Simulation summary

Within DFT-r2SCAN, Hf₂Rh₅Ge (No. 55) is found to have an energy above hull of 0.0 meV/atom, a cohesive energy of 6.42 eV/atom, a states at Fermi level of 0.43 per eV per atom, an unenhanced Sommerfeld coefficient of 8.16 mJ/(mol K²), a density of 13 g/cm³ and a formation energy with spin-orbit coupling of -0.948 eV/atom.
TiPtBi (No. 166) was studied in r2SCAN+rVV10, where its energy above hull equals 83 meV/atom, its cohesive energy equals 5.11 eV/atom, its states at Fermi level equals 0.54 per eV per atom, its unenhanced Sommerfeld coefficient equals 3.78 mJ/(mol K²), its density equals 10.77 g/cm³ and its formation energy with spin-orbit coupling equals -0.554 eV/atom.
Within DFT-r2SCAN, Ta₆Nb₃Mo (No. 11) is found to have an energy above hull of 18 meV/atom, a cohesive energy of 7.30 eV/atom, a states at Fermi level of 1.15 per eV per atom, an unenhanced Sommerfeld coefficient of 27.0 mJ/(mol K²), a density of 13.65 g/cm³ and a formation energy with spin-orbit coupling of -0.037 eV/atom.
Within r2SCAN, harmonic, at constant volume, Ho₂Pt₂O₇ (No. 227) (element: Ho) is found to have a harmonic heat capacity at 298 K by r2SCAN of 205 J/(mol K).
MgZrIrCu (F-43m) was studied in DFT-r2SCAN, where its energy above hull equals 50 meV/atom, its cohesive energy equals 5.10 eV/atom, its states at Fermi level equals 0.61 per eV per atom, its unenhanced Sommerfeld coefficient equals 5.72 mJ/(mol K²), its density equals 9.47 g/cm³ and its formation energy with spin-orbit coupling equals -0.490 eV/atom.
D019 Fe₃Sn was studied in PBEsol+DMFT, where its electronic heat capacity coefficient γ equals 187.36 mJ/(mol K²).
Within PBEsol+DMFT, SrCo2Sb2 (I4/mmm) is found to have an electronic heat capacity coefficient γ of 30.470 mJ/(mol K²).
Within r2SCAN+rVV10, Ca₂LaBiN (No. 123) is found to have an energy above hull of 59 meV/atom, a cohesive energy of 4.38 eV/atom, a states at Fermi level of 0.45 per eV per atom, an unenhanced Sommerfeld coefficient of 5.35 mJ/(mol K²), a density of 6.02 g/cm³ and a formation energy with spin-orbit coupling of -1.166 eV/atom.
Within a learned potential, harmonic, at constant volume, without any electrons' part, on a structure that the potential relaxed and DFT didn't, CuTiO₃ (No. 12) is found to have a harmonic heat capacity at 298 K by a learned potential of 93.5 J/(mol K).
MnIr₃Pd (No. 44) (at the lattice parameters of MnCo₃Pd) was studied in PBEsol+DMFT, where its electronic heat capacity coefficient γ equals 14.415 mJ/(mol K²).
the CoSb₃ crystal was studied in DFT-r2SCAN, where its volume change on forming from the elements equals -11.9 %, its heat of formation equals -57.6 kJ/mol and its energy above competing phases equals -28.8 kJ/mol.
amorphous C57Si24B13H6 at 2.002 g/cm³ was studied in r2SCAN+rVV10 (remark: a learned potential made the glass), where its vibrational entropy at 300 K equals 1.138 k_B per atom and its zero-point energy equals 131 meV/atom.
Mg₃Ag₄Ga₄ (No. 12) was studied in DFT-r2SCAN, where its energy above hull equals 23 meV/atom, its cohesive energy equals 2.65 eV/atom, its states at Fermi level equals 0.31 per eV per atom, its unenhanced Sommerfeld coefficient equals 7.9 mJ/(mol K²) and its density equals 6.65 g/cm³.
Mg₃Pt (No. 194) was studied in DFT-r2SCAN, where its energy above hull equals 17 meV/atom, its cohesive energy equals 3.31 eV/atom, its states at Fermi level equals 0.48 per eV per atom, its unenhanced Sommerfeld coefficient equals 4.48 mJ/(mol K²), its density equals 5.88 g/cm³ and its formation energy with spin-orbit coupling equals -0.588 eV/atom. When Mg3Pt (P63cm) is measured, the formation enthalpy is -215.6 kJ/mol (powder, 298 K, solution calorimetry).
Within DFT-r2SCAN, Ra₂MgPaO₆ (No. 225) is found to have an energy above hull of 35 meV/atom, a cohesive energy of 5.91 eV/atom, a states at Fermi level of 0.70 per eV per atom, an unenhanced Sommerfeld coefficient of 16.6 mJ/(mol K²), a density of 8.50 g/cm³ and a formation energy with spin-orbit coupling of -3.138 eV/atom.
Within DFT-r2SCAN, FeNi₃ (No. 12) is found to have an energy above hull of 83 meV/atom, a cohesive energy of 4.70 eV/atom, a states at Fermi level of 0.95 per eV per atom, an unenhanced Sommerfeld coefficient of 8.96 mJ/(mol K²) and a density of 8.86 g/cm³.
Within DFT-r2SCAN, Ti₄MnFe₃ (No. 123) is found to have an energy above hull of 8 meV/atom, a cohesive energy of 4.69 eV/atom, a states at Fermi level of 0.34 per eV per atom, an unenhanced Sommerfeld coefficient of 6.40 mJ/(mol K²) and a density of 6.69 g/cm³.
Within PET-MAD, harmonic, at constant volume, on a structure that the potential relaxed and DFT didn't, GeTaWS₇ (No. 10) is found to have a harmonic heat capacity at 298 K by a learned potential of 218 J/(mol K).
FeGeAsO (No. 26) was studied in DFT-r2SCAN, where its energy above hull equals 398 meV/atom, its cohesive energy equals 3.92 eV/atom, its states at Fermi level equals 0.27 per eV per atom, its unenhanced Sommerfeld coefficient equals 2.56 mJ/(mol K²) and its density equals 5.39 g/cm³.
Ga₃Te₄ (No. 215) was studied in r2SCAN+rVV10, harmonic, where its ratio of the lowest phonon gap's upper edge to its lower (1 if there is no gap) by r2SCAN equals 1.48, its zero-point energy by r2SCAN equals 20.6 meV per atom and its vibrational entropy at 298 K by r2SCAN equals 321.3 J/(mol K).
Within a learned potential, harmonic, on a structure that the potential relaxed and DFT didn't, Al₅Ge₃ (No. 63) is found to have a ratio of the lowest phonon gap's upper edge to its lower (1 if there is no gap) by a learned potential of 1, a zero-point energy by a learned potential of 36.1 meV per atom and a vibrational entropy at 298 K by a learned potential of 241.6 J/(mol K).
Cs3Ag2HgF9 (P-3m1) was studied in DFT-r2SCAN, where its energy above hull equals 14 meV/atom, its cohesive energy equals 3.19 eV/atom, its states at Fermi level equals 0.08 per eV per atom, its unenhanced Sommerfeld coefficient equals 2.9 mJ/(mol K²), its density equals 6.08 g/cm³ and its formation energy with spin-orbit coupling equals -2.110 eV/atom.
Within PBEsol+DMFT, a (110) slab of Ru₂CoNi₂Al₅ (No. 123) (film thickness 4.2 Å) is found to have an electronic heat capacity coefficient γ of 30.15 mJ/(mol K²).
Y₅Si₃ (No. 193) was studied in DFT-r2SCAN, where its heat capacity at constant pressure at 300 K equals 192.8 J/(mol K), its specific heat at 300 K equals 0.365 J/(g K) and its electrons part of heat capacity equals 3.2 J/(mol K). Measurements on it find a heat capacity of 187.1 J/(mol K) (293.8 K).
Na₂S₂O₃ (No. 14) was studied in DFT-r2SCAN, where its isochoric heat capacity (50 K) equals 34.3 J/(mol K), its isochoric heat capacity (100 K) equals 74.2 J/(mol K), its isochoric heat capacity (200 K) equals 112.0 J/(mol K), its isochoric heat capacity (298 K) equals 131.6 J/(mol K), its isochoric heat capacity (600 K) equals 157.5 J/(mol K) and its isochoric heat capacity (1000 K) equals 167.3 J/(mol K). Experimentally, it has a heat capacity of 146 J/(mol K) (298 K).
MgCuAs (P4/nmm) was studied in DFT-r2SCAN, where its vibrational entropy (50 K) equals 12.0 J/(mol K), its vibrational entropy (100 K) equals 37.5 J/(mol K), its vibrational entropy (200 K) equals 78.6 J/(mol K), its vibrational entropy (298 K) equals 105.9 J/(mol K), its vibrational entropy (600 K) equals 156.9 J/(mol K) and its vibrational entropy (1000 K) equals 194.7 J/(mol K).
TiV2WN2 (Imm2) was studied in PBEsol+DMFT, where its electronic heat capacity coefficient γ equals 13.248 mJ/(mol K²).
Within DFT-r2SCAN, Sr3Au6Sn5 (Pmmn) is found to have an energy above hull of 22 meV/atom, a cohesive energy of 3.60 eV/atom, a states at Fermi level of 0.36 per eV per atom, an unenhanced Sommerfeld coefficient of 11.9 mJ/(mol K²), a density of 9.95 g/cm³ and a formation energy with spin-orbit coupling of -0.590 eV/atom.
CaLaNi4In2 (Pmm2) was studied in DFT-r2SCAN, where its energy above hull equals 33 meV/atom, its cohesive energy equals 4.03 eV/atom, its states at Fermi level equals 0.71 per eV per atom, its unenhanced Sommerfeld coefficient equals 13.44 mJ/(mol K²) and its density equals 7.16 g/cm³.
Within DFT-r2SCAN, SrLa5Ag6 (Cmmm) is found to have an energy above hull of 14 meV/atom, a cohesive energy of 3.48 eV/atom, a states at Fermi level of 0.76 per eV per atom, an unenhanced Sommerfeld coefficient of 21.5 mJ/(mol K²) and a density of 7.06 g/cm³.
Within r2SCAN+U, VO2 (C2/c) is found to have a vibrational entropy (50 K) of 1.8 J/(mol K), a vibrational entropy (100 K) of 9.3 J/(mol K), a vibrational entropy (200 K) of 30.0 J/(mol K), a vibrational entropy (298 K) of 49.2 J/(mol K), a vibrational entropy (600 K) of 92.1 J/(mol K) and a vibrational entropy (1000 K) of 128.1 J/(mol K). In experiments on VO2 (P21/c), the standard entropy is 51 J/(mol K) (298 K).
Within DFT-r2SCAN, Ni₄Pt₄Ga (No. 139) is found to have an energy above hull of 13 meV/atom, a cohesive energy of 5.17 eV/atom, a states at Fermi level of 0.69 per eV per atom, an unenhanced Sommerfeld coefficient of 14.67 mJ/(mol K²), a density of 15.3 g/cm³ and a formation energy with spin-orbit coupling of -0.246 eV/atom.